How well do first-principles methods describe zinc-blende GaAs?

### Heat capacity at 300 K
| source | value | notes |
|---|---|---|
| r²SCAN | 46.58 J/(K mol GaAs) | calculated |
| r2SCAN, quasi-harmonic to first order, at constant pressure, with the electrons' part, if any | 46.6 J/(K mol GaAs) | calculated |
| PBEsol, quasi-harmonic to first order, at constant pressure, with the electrons' part, if any | 46.8 J/(K mol GaAs) | calculated |
| GGA-PBEsol | 46.7 J/(K mol GaAs) | calculated |
| PET-OMAD-S (machine-learned potential) | 46.88 J/(K mol GaAs) | calculated |
| experiment | 46.2 J/(mol K) | heat capacity, 298.15 K, evaluated compilation |
| experiment | 50.6 J/(mol K) | heat capacity, zincblende, 300 K |
| experiment | 50 J/(mol K) | heat capacity, cubic |

### Volume
| source | value | notes |
|---|---|---|
| LAK | 23.88 Å³/atom | calculated |
| PBE0 | 22.86 Å³/atom | calculated |
| vdW-DF3-opt1 | 22.58 Å³/atom | calculated |
| GGA-PBEsol | 22.69 Å³/atom | calculated |
| SevenNet-0+D3(BJ) (machine-learned potential) | 22.89 Å³/atom | calculated |
| HSEsol | 22.29 Å³/atom | calculated |
| PBE+D3(BJ) | 23.11 Å³/atom | calculated |
| r²SCAN | 22.75 Å³/atom | calculated |
| PBEsol, at 300 K with vibrations, on the crystal relaxed again in that | 22.81 Å³/atom | calculated |
| TPSS | 23.3 Å³/atom | calculated |
| vdW-DF-cx | 22.9 Å³/atom | calculated |
| DFT-LDA | 22.21 Å³/atom | calculated |
| GGA-PBE | 23.76 Å³/atom | calculated |
| PBE+SOC | 24.28 Å³/atom | calculated |
| experiment | 22.59 Å³/atom | diffraction |

### Bulk modulus
| source | value | notes |
|---|---|---|
| GGA-PBEsol | 69.35 GPa | calculated |
| HSE | 72.4 GPa | calculated |
| GGA-PBE | 60.97 GPa | calculated |
| DFT-LDA | 74.48 GPa | calculated |
| bond-order (force field) | 75.23 GPa | calculated |
| rSCAN | 74.32 GPa | calculated |
| r2SCAN, Reuss's bound at 300 K | 70.4 GPa | calculated |
| r²SCAN | 72.4 GPa | calculated |
| PBEsol, Reuss's bound at 300 K, on the crystal relaxed again in that | 67.5 GPa | calculated |
| PET-MAD, Reuss's bound at 300 K, on a structure that the potential relaxed and DFT didn't | 61.1 GPa | calculated |
| PBE+rVV10L | 63.84 GPa | calculated |
| OFR2 | 73.7 GPa | calculated |
| MACE-MPA-0 (machine-learned potential) | 64.61 GPa | calculated |
| PBE0 | 73.6 GPa | calculated |
| experiment | 78.4 GPa | zincblende |
| experiment | 74.8 GPa | single crystal, 300 K, from single-crystal elastic constants |
| experiment | 76.9 GPa | extrapolated to 0 K |

### C12
| source | value | notes |
|---|---|---|
| r2SCAN+D3 | 52.7 GPa | calculated |
| r²SCAN | 50.73 GPa | calculated |
| GFN1-xTB (tight binding) | 42.11 GPa | calculated |
| revPBE+D3(BJ) | 51.31 GPa | calculated |
| GGA-PBE | 41.73 GPa | calculated |
| DFT-LDA | 53.25 GPa | calculated |
| rSCAN | 50.58 GPa | calculated |
| HSE06+D3 | 57 GPa | calculated |
| HSE | 50 GPa | calculated |
| BEEF-vdW | 37.5 GPa | calculated |
| HSEsol | 54.7 GPa | calculated |
| LAK | 44.88 GPa | calculated |
| GGA-PBEsol | 49.39 GPa | calculated |
| PBE0 | 51 GPa | calculated |
| experiment | 56.6 GPa | 298 K |
| experiment | 53.5 GPa | cubic, single crystal, 298 K |

### Entropy at 300 K
| source | value | notes |
|---|---|---|
| GGA-PBEsol | 66.08 J/(K mol GaAs) | calculated |
| PET-OMAD-S (machine-learned potential) | 67.52 J/(K mol GaAs) | calculated |
| r²SCAN | 64.26 J/(K mol GaAs) | calculated |
| experiment | 15.35 cal/(mol K) | standard entropy, 298 K |
| experiment | 64.2 J/(mol K) | standard entropy, 298 K |
| experiment | 15.34 cal/(mol K) | standard entropy, single crystal, 298 K |

### Highest zone-center phonon (calculated without LO-TO splitting)
| source | value | notes |
|---|---|---|
| r2SCAN+D3(BJ) | 274.9 cm⁻¹ | calculated |
| PBEsol+D3 | 272.6 cm⁻¹ | calculated |
| r²SCAN | 265 cm⁻¹ | calculated |
| vdW-DF2 | 226 cm⁻¹ | calculated |
| rSCAN | 271.8 cm⁻¹ | calculated |
| PBE0 | 270 cm⁻¹ | calculated |
| revPBE+D3 | 269 cm⁻¹ | calculated |
| GGA-PBEsol | 263.2 cm⁻¹ | calculated |
| optB88-vdW | 252.1 cm⁻¹ | calculated |
| PET-OMAD-S (machine-learned potential) | 255.3 cm⁻¹ | calculated |
| rVV10 | 247 cm⁻¹ | calculated |
| RPBE+D3 | 256.6 cm⁻¹ | calculated |
| GGA-PBE | 252.3 cm⁻¹ | calculated |
| DFT-LDA | 272.1 cm⁻¹ | calculated |
| experiment | 267.5 cm⁻¹ | zone-centre TO phonon |
| experiment | 268.2 cm⁻¹ | far-infrared ellipsometry |